{"compound": "PtRhTiMg", "space_group": "F-43m", "method": "r2SCAN", "theoretical band gap with spin-orbit coupling [eV]": 0.00}
{"compound": "Ba2SrAlO", "space_group": "P4/mmm", "method": "PBEsol", "bulk modulus [GPa]": 38}
{"compound": "SnAgAsSe3", "space_group": "P21/m", "method": "r²SCAN+rVV10", "elastic constant (C46) [GPa]": -6.6}
{"compound": "LaPd6Te2", "space_group": "I4mm", "system": "(100) surface, 8.2 Å film", "method": "HSE06", "remark": "doubtful: it includes the strain energy of another functional's geometry", "surface energy [J/m²]": 0.87}
{"compound": "BiY3O6", "space_group": "Cmc21", "system": "valence-band holes", "method": "r²SCAN + spin-orbit coupling", "Seebeck coefficient at 900 K (doping 1e+18 per cm³) [μV/K]": 724, "Seebeck coefficient at 900 K (doping 1e+19 per cm³) [μV/K]": 526, "Seebeck coefficient at 900 K (doping 1e+20 per cm³) [μV/K]": 330, "Seebeck coefficient at 900 K (doping 1e+21 per cm³) [μV/K]": 145}
{"compound": "Ca2P2Se6", "space_group": "P21/c", "method": "an estimate of Ce³⁺'s light (r²SCAN+U ΔSCF and a learned potential's force constants, scaled to measurement)", "estimated energy of Ce³⁺'s 5d-4f emission [eV]": 2.49}
{"compound": "InNi4Si", "space_group": "Pmc21", "method": "r2SCAN", "unscreened plasma energy of free electrons [eV]": 2.86, "least unscreened plasma energy over polarisations [eV]": 2.31, "lowest plasmon [eV]": 17.25, "plasmonic quality −ε1/ε2 at 633 nm": 0.30, "sunlight absorbed by an opaque piece [%]": 40, "daylight through a 10 nm film [%]": 30}
{"compound": "AlAg2Ni3", "space_group": "C2/m", "method": "r2SCAN", "density of states within about 0.2 eV of the Fermi level [states/eV per atom]": 0.464}
{"compound": "amorphous NbLaOx (Nb:La = 53:47)", "method": "r²SCAN+rVV10", "remark": "a learned potential made the glass", "harmonic heat capacity (500 K) [J/(g K)]": 0.463, "harmonic heat capacity (600 K) [J/(g K)]": 0.477}
{"compound": "SrRhPtGa2", "space_group": "I-4m2", "method": "r2SCAN", "field gradient Vzz (Sr) [×10²¹ V/m²]": -7.03, "field gradient's asymmetry (Sr)": 0.00, "quadrupole coupling size (Sr) [MHz]": 51.8, "highest NQR line (Sr) [MHz]": 8.63, "field gradient's asymmetry (Rh)": 0.00}
{"compound": "Rh2RuFe", "space_group": "P4/mmm", "method": "r²SCAN + spin-orbit coupling", "orbital moments (spins along c, Fe) [μB]": 0.048}
{"compound": "corundum-type divanadium trioxide", "space_group": "R-3c", "system": "In_V, substituted fraction x = 1/16", "method": "r2SCAN", "substitution energy [eV]": 2.60}